With HSE06 hybrid DFT, we obtain for CePdSb (P63/mmc) a calculated band-gap energy of 0.00 eV. In experiments on FeVO4 (phase I, P-1), the band gap is 2.1 eV. With r2SCAN+U, we obtain for FeVO4 (P-1) a calculated band-gap energy of 1.94 eV. Calculations on BaCaMn2O5 (P4/mmm) with HSE06 hybrid DFT yield a calculated band-gap energy of 2.96 eV. Calculations on CuSc2Te2F4 (Cmcm) with r2SCAN+rVV10 yield a calculated band-gap energy of 0.00 eV. With HSE06 hybrid DFT, we obtain for PbNiTeO6 (P-31c) a calculated band-gap energy of 2.34 eV. Calculations on Sr6MnN5 (P63/mcm) with HSE06 hybrid DFT yield a calculated band-gap energy of 1.86 eV. With r2SCAN+rVV10, we obtain for Nd6RuBr10 (P-1) (remark: 4f levels left out) a calculated band-gap energy of 0.33 eV. Measurements on Sb2Se2S (alloy, Pnma) find a band gap of 1.25 eV (nanostructure, optical absorption). Calculations on Sb2Se2S (R-3m) with HSE06 hybrid DFT yield a calculated band-gap energy of 0.31 eV.